We ran r2SCAN+rVV10 on Cs3Sc3Te8Zr (R-3m) and found that its formation energy is -1.40 eV per atom.

When AgKO14Si4Ta2 (Pc) is calculated with at 0 K, r2SCAN, the largest clamped Pockels coefficient r is 28.51 pm/V, the clamped n³r in the best direction is 177.6 pm/V and the largest clamped n³r over the permittivity along the field is 10.50 pm/V.

We ran r2SCAN with HSE06 band edges on Ag on the Mg site (Ag_Mg) in maricite-type AgMgO4V and found that its unpaired electrons (charge 0) is 1 and its unpaired electrons (charge -1) is 0.00.

We ran r2SCAN+U on MgMn2O8V2 (Amm2) (at 300 K) and found that its lattice thermal conductivity (a) is 2.8 W/(m K), its lattice thermal conductivity (b) is 3.7 W/(m K) and its lattice thermal conductivity (c) is 3.0 W/(m K).

We ran r2SCAN meta-GGA on HfRh2Sc (P4/mmm) and found that its resistivity times mean free path along worst axis is 9.25 ×10⁻¹⁶ Ω m².

When N4NbScTi2 (P2/m) is calculated with r2SCAN meta-GGA, the elastic constant (C11) is 517 GPa, the elastic constant (C12) is 159 GPa, the elastic constant (C13) is 175 GPa, the elastic constant (C22) is 507 GPa, the elastic constant (C23) is 174 GPa and the elastic constant (C33) is 496 GPa.

We ran r2SCAN meta-GGA on Ga16Pt3Y4 (P4/mmm) and found that its reflectance (450 nm) is 60 %, its reflectance (550 nm) is 60 %, its reflectance (633 nm) is 62 % and its reflectance (650 nm) is 62 %.

When EuLuAgTe3 (Cmcm) is calculated with r2SCAN+rVV10, the energy above hull is 27 meV/atom, the cohesive energy is 4.27 eV/atom, the density is 7.77 g/cm³ and the formation energy with spin-orbit coupling is -1.311 eV/atom.

When Sc5IrZn4 (P4/mmm) is calculated with r2SCAN meta-GGA, the plasma frequency is 4.28 eV, the rms Fermi velocity is 4.24 ×10⁵ m/s, the resistivity times mean free path is 12.3 ×10⁻¹⁶ Ω m², the lowest plasma frequency is 3.99 eV, the highest plasma frequency is 4.41 eV and the resistivity times mean free path along best axis is 11.6 ×10⁻¹⁶ Ω m².

When BrF8H2Sr (P-1) is calculated with HSE06 hybrid DFT, the calculated band gap is 2.21 eV.

When Y3Mg3Pd2Ag (P-62m) is calculated with r2SCAN meta-GGA, the resistivity times mean free path along worst axis is 25.6 ×10⁻¹⁶ Ω m².

Measurements on LiGaO2 (Pna21) find a volume of 10.75 Å³/atom (diffraction). When alpha-lithium metagallate is calculated with r2SCAN meta-GGA, the volume is 8.8 Å³ per atom.

We ran r2SCAN meta-GGA on Co3Mn2Nb (Cmmm) and found that its magnetisation is 1.54 T and its spin polarisation at Fermi level is 66 %.

We ran DFT (PBEsol) on CaTiCl6 (R-3m) and found that its static dielectric constant is 4.9.

When CsGeMgRbTe4 (C2) is calculated with G₀W₀@r2SCAN, before the exciton, the calculated band gap by G0W0, before the exciton is 2.61 eV.

Measurements on C (P63/mmc) find a shear modulus of 9.7 GPa (graphite, polycrystal, 298 K, isotropic graphite, extrapolated to zero porosity) and a Young's modulus of 980 GPa (graphite, single crystal, whisker, tensile along its axis). When graphite (C) (P63/mmc) is calculated with r2SCAN+rVV10, the shear modulus is 121 GPa and the Young's modulus is 291 GPa.

When As2MoO7 (P21/c) is calculated with HSE06 hybrid DFT, the calculated least direct gap is 4.02 eV and the calculated band gap with spin-orbit coupling is 3.75 eV.

When Cd4S4TeZn (Imm2) is calculated with PET-OMAD-S (machine-learned potential), the volume is 25.2 Å³ per atom.

We ran DFT (PBEsol) on Mo6Nb (R-3m) and found that its lowest optical phonon at the zone centre (negative if imaginary) is 177.5 cm⁻¹.

We ran DFT (PBEsol) on AlCoSb (F-43m) and found that its lowest optical phonon at the zone centre (negative if imaginary) is 220.8 cm⁻¹.

When Al3CrSc2Ti2 (I-4m2) is calculated with r2SCAN meta-GGA, the volume is 16.9 Å³ per atom.

When F5H4Na (I41/a) is calculated with r2SCAN meta-GGA, the formation energy is -1.97 eV per atom.

We ran r2SCAN+rVV10 on C6H11NO (C2/c) and found that its formation energy is -0.27 eV per atom.

When n-type carriers in alpha-mercury(I) molybdate is calculated with r2SCAN + SOC, the Seebeck coefficient at 600 K (doping 1e+18 per cm³) is -673 μV/K, the Seebeck coefficient at 600 K (doping 1e+19 per cm³) is -475 μV/K, the Seebeck coefficient at 600 K (doping 1e+20 per cm³) is -280 μV/K and the Seebeck coefficient at 600 K (doping 1e+21 per cm³) is -113 μV/K.